crystal, space group, system, method, result, expt.
TaWNbRu, "F4̄3m, #216", -, r2SCAN, "C44 99.21 GPa; ħω_p (directional average) 3.519 eV; direction-averaged resistivity scaling figure of merit (ρ0λ) 20.89 10⁻¹⁶ Ω m²; Poisson's ratio νH in the Hill approximation 0.299; polycrystalline longitudinal sound velocity 5.376 km s⁻¹; speed of sound (shear waves, polycrystal) 2.876 km s⁻¹", -
TaAl, "P4/mmm, #123", -, PBEsol, C44 114.7 GPa, -
delafossite YCuO₂, "R3̄m, #166", -, PET-OMAD-S (machine-learned potential), C44 36.25 GPa; Poisson's ratio νH in the Hill approximation 0.309, -
TiS, P4/nmm, -, GFN1-xTB (tight binding), C44 -211.5 GPa, -
SnSi₃, "P4̄m2, #115", (001) in-plane biaxial strain of -0.75%, PBEsol, "C44 55.28 GPa; E_strain 1.109 meV/atom; average of the two in-plane principal stresses (tension taken as positive) -0.935 GPa; Poisson's ratio νH in the Hill approximation 0.257; polycrystalline longitudinal sound velocity 6.171 km s⁻¹; speed of sound (shear waves, polycrystal) 3.528 km s⁻¹", -
Al3N2P, P3m1, -, PET-OMAD-S (machine-learned potential), "C44 66.40 GPa; Poisson's ratio νH in the Hill approximation 0.281; Vickers hardness (empirical model) 10.50 GPa; polycrystalline longitudinal sound velocity 8.832 km s⁻¹; speed of sound (shear waves, polycrystal) 4.877 km s⁻¹; ΘD (elastic) 683.8 K", -
SrGaSiH, "P3m1, #156", (0001) in-plane biaxial strain of -2%, PBEsol, "C44 45.45 GPa; E_strain 8.276 meV/atom; Poisson's ratio νH in the Hill approximation 0.202; polycrystalline longitudinal sound velocity 5.363 km s⁻¹; speed of sound (shear waves, polycrystal) 3.277 km s⁻¹; ΘD (elastic) 414.2 K", -
ZrVC, "R3m, #160", -, SevenNet-l3i5 (machine-learned potential), "C44 25.51 GPa; Poisson's ratio νH in the Hill approximation 0.359; polycrystalline longitudinal sound velocity 5.920 km s⁻¹; speed of sound (shear waves, polycrystal) 2.779 km s⁻¹; ΘD (elastic) 386.7 K", -
ThCr2Si2-type LaIr₂Si₂, -, -, PET-OMAD-S (machine-learned potential), "C44 110.8 GPa; Poisson's ratio νH in the Hill approximation 0.227; polycrystalline longitudinal sound velocity 5.110 km s⁻¹; speed of sound (shear waves, polycrystal) 3.038 km s⁻¹; ΘD (elastic) 387.6 K", -
Ge₅Sn, "I4̄m2, #119", -, PBEsol, "C44 47.77 GPa; Poisson's ratio νH in the Hill approximation 0.239; Vickers hardness (empirical model) 5.842 GPa; polycrystalline longitudinal sound velocity 4.570 km s⁻¹; speed of sound (shear waves, polycrystal) 2.677 km s⁻¹; ΘD (elastic) 303.4 K", -
BAlP₂, "P4̄m2, #115", -, PET-OMAD-S (machine-learned potential), "C44 76.14 GPa; Poisson's ratio νH in the Hill approximation 0.269; Vickers hardness (empirical model) 9.162 GPa; polycrystalline longitudinal sound velocity 8.525 km s⁻¹; speed of sound (shear waves, polycrystal) 4.792 km s⁻¹; ΘD (elastic) 634.4 K", -
RuCoNiAl₃, "P4mm, #99", -, PET-OMAD-S (machine-learned potential), "C44 118.8 GPa; Poisson's ratio νH in the Hill approximation 0.272; polycrystalline longitudinal sound velocity 6.689 km s⁻¹; speed of sound (shear waves, polycrystal) 3.745 km s⁻¹; ΘD (elastic) 540.5 K", -
half-Heusler NbCoSb, "F4̄3m, #216", -, PBEsol, "C44 54.38 GPa; Poisson's ratio νH in the Hill approximation 0.331; polycrystalline longitudinal sound velocity 5.450 km s⁻¹; speed of sound (shear waves, polycrystal) 2.737 km s⁻¹; ΘD (elastic) 354.7 K", -
CoCuAl₃, "P3m1, #156", -, EAM (force field), "C44 21.26 GPa; Poisson's ratio νH in the Hill approximation 0.417; polycrystalline longitudinal sound velocity 5.077 km s⁻¹; speed of sound (shear waves, polycrystal) 1.913 km s⁻¹; ΘD (elastic) 257.9 K", -
Ti₂VCN₂, "I4mm, #107", -, PET-OMat-S (machine-learned potential), "C44 162.7 GPa; Poisson's ratio νH in the Hill approximation 0.236; polycrystalline longitudinal sound velocity 9.601 km s⁻¹; speed of sound (shear waves, polycrystal) 5.646 km s⁻¹; ΘD (elastic) 879.3 K", -
half-Heusler TiIrSb, "F4̄3m, #216", -, LDA, "C44 75.48 GPa; Poisson's ratio νH in the Hill approximation 0.331; polycrystalline longitudinal sound velocity 5.041 km s⁻¹; speed of sound (shear waves, polycrystal) 2.533 km s⁻¹; ΘD (elastic) 319.8 K", -
ruthenium aluminide, "Pm3̄m, #221", using the NiAl cell parameters, PBEsol, "C44 196.9 GPa; Poisson's ratio νH in the Hill approximation 0.299; polycrystalline longitudinal sound velocity 7.997 km s⁻¹; speed of sound (shear waves, polycrystal) 4.280 km s⁻¹; ΘD (elastic) 626.6 K", "unstrained RuAl (Pm-3m): Poisson's ratio = 0.28 (polycrystal, experimental column of Table 8)"
Pb₂SnS₂Se, "P3̄m1, #164", -, PBEsol, "C44 50.55 GPa; Poisson's ratio νH in the Hill approximation 0.264; polycrystalline longitudinal sound velocity 3.732 km s⁻¹; speed of sound (shear waves, polycrystal) 2.113 km s⁻¹; ΘD (elastic) 236.5 K", -
MgTi₃B₈, "P6/mmm, #191", -, PBEsol, "C44 218.8 GPa; maximum zone-centre phonon frequency ω_max of the modelled cell 930.1 cm^-1; excess enthalpy over a mechanical mixture of P6/mmm MgB₂ and P6/mmm TiB₂ 40.76 meV/atom; Poisson's ratio νH in the Hill approximation 0.123; polycrystalline longitudinal sound velocity 11.55 km s⁻¹; speed of sound (shear waves, polycrystal) 7.569 km s⁻¹", -
TiHfC₂, "P4/mmm, #123", -, PET-OMAD-S (machine-learned potential), "C44 131.4 GPa; Poisson's ratio νH in the Hill approximation 0.235; polycrystalline longitudinal sound velocity 7.041 km s⁻¹; speed of sound (shear waves, polycrystal) 4.144 km s⁻¹; ΘD (elastic) 611.6 K", -
Ag₂CuAl, "I4̄m2, #119", -, r2SCAN, C44 54.68 GPa; ħω_p (directional average) 8.472 eV; unscreened plasma energy in the basal plane 8.847 eV; c-axis Drude plasma frequency 7.667 eV; direction-averaged resistivity scaling figure of merit (ρ0λ) 8.501 10⁻¹⁶ Ω m²; product of resistivity and electron mean free path in the ab plane 7.905 10⁻¹⁶ Ω m², -
rock-salt TiC, Fm-3m, -, PBE, "C44 169.6 GPa; Poisson's ratio νH in the Hill approximation 0.212; polycrystalline longitudinal sound velocity 10.07 km s⁻¹; speed of sound (shear waves, polycrystal) 6.089 km s⁻¹; ΘD (elastic) 924.4 K", "C44 = 178 GPa (halite, single crystal), Poisson's ratio = 0.182 (rock salt), longitudinal speed of sound = 10.03 km/s (298 K), transverse speed of sound = 6.1 km/s (ceramic, 96% dense, pulse-echo ultrasonic), Debye temperature = 940 K (from elastic constants)"
delafossite copper indium oxide, -, -, PET-OMAD-S (machine-learned potential), "C44 13.15 GPa; Poisson's ratio νH in the Hill approximation 0.385; polycrystalline longitudinal sound velocity 5.246 km s⁻¹; speed of sound (shear waves, polycrystal) 2.268 km s⁻¹; ΘD (elastic) 319.2 K", -
CdHgTe₂, "P4̄m2, #115", -, PET-OMAD-S (machine-learned potential), "C44 17.17 GPa; Poisson's ratio νH in the Hill approximation 0.370; polycrystalline longitudinal sound velocity 2.806 km s⁻¹; speed of sound (shear waves, polycrystal) 1.274 km s⁻¹; ΘD (elastic) 131.5 K", -
zinc germanium nitride, "R3̄m, #166", -, PET-OMAD-S (machine-learned potential), "C44 52.98 GPa; Poisson's ratio νH in the Hill approximation 0.292; polycrystalline longitudinal sound velocity 6.922 km s⁻¹; speed of sound (shear waves, polycrystal) 3.751 km s⁻¹; ΘD (elastic) 589.1 K", -
L12 ScPd₃, "Pm3̄m, #221", -, PBEsol, "C44 96.87 GPa; Poisson's ratio νH in the Hill approximation 0.315; polycrystalline longitudinal sound velocity 5.173 km s⁻¹; speed of sound (shear waves, polycrystal) 2.689 km s⁻¹; ΘD (elastic) 360.6 K", -
layered LCO, "R3̄m, #166", -, PBEsol, "C44 62.98 GPa; Poisson's ratio νH in the Hill approximation 0.259; polycrystalline longitudinal sound velocity 7.420 km s⁻¹; speed of sound (shear waves, polycrystal) 4.230 km s⁻¹; ΘD (elastic) 703.0 K", "Poisson's ratio = 0.24 (pulse-echo ultrasound), longitudinal speed of sound = 6.96 km/s (roughly, at 95% of full density, by pulse-echo ultrasound, on a textured polycrystal), transverse speed of sound = 4.09 km/s (roughly, at 95% of full density, by pulse-echo ultrasound, on a textured polycrystal)"
HgZn₂S₃, "P3m1, #156", -, PET-OMAD-S (machine-learned potential), "C44 23.57 GPa; Poisson's ratio νH in the Hill approximation 0.331; polycrystalline longitudinal sound velocity 4.282 km s⁻¹; speed of sound (shear waves, polycrystal) 2.150 km s⁻¹; ΘD (elastic) 259.9 K", -
graphite (carbon), "P6₃/mmc, #194", (0001) in-plane biaxial strain of +1.5%, rev-vdW-DF2, C44 13.63 GPa; E_strain 14.20 meV/atom; average of the two in-plane principal stresses (tension taken as positive) 17.34 GPa; Poisson's ratio νH in the Hill approximation 0.167, "unstrained C (graphite, P63/mmc): C44 = 4.5 GPa, Poisson's ratio = 0.31 (polycrystal, 298 K, isotropic graphite, extrapolated to zero porosity)"
strontium disilicide, "P3̄m1, #164", -, PET-OMAD-S (machine-learned potential), "C44 46.61 GPa; Poisson's ratio νH in the Hill approximation 0.261; polycrystalline longitudinal sound velocity 5.236 km s⁻¹; speed of sound (shear waves, polycrystal) 2.978 km s⁻¹; ΘD (elastic) 348.7 K", "SrSi2 (P4332): Debye temperature = 380 K (polycrystal, from elastic constants, quoted from Hashimoto et al.)"
L12 ZrIr₃, -, -, vdW-DF2, "C44 162.2 GPa; Poisson's ratio νH in the Hill approximation 0.262; polycrystalline longitudinal sound velocity 4.864 km s⁻¹; speed of sound (shear waves, polycrystal) 2.763 km s⁻¹; ΘD (elastic) 356.1 K", -
chalcopyrite copper gallium telluride, -, -, PBEsol, "C44 35.46 GPa; maximum zone-centre phonon frequency ω_max of the modelled cell 205.2 cm^-1; Poisson's ratio νH in the Hill approximation 0.296; polycrystalline longitudinal sound velocity 3.902 km s⁻¹; speed of sound (shear waves, polycrystal) 2.102 km s⁻¹; ΘD (elastic) 233.4 K", "longitudinal speed of sound = 3.985 km/s (polycrystal, ultrasonic pulse-echo), transverse speed of sound = 2.115 km/s (polycrystal, ultrasonic pulse-echo), Debye temperature = 182 K (chalcopyrite)"